Formula; Symmetry; experiment; Functional; Result
TaSe2; Pmma; TaSe2 (P63/mmc): volume 21.58 Å³/atom (diffraction); r2SCAN+D4; average volume per atom 23 Å^3/atom
Ca8SeSTe6; Pmm2; -; DFT (PBEsol); formation energy -1.6 eV per atom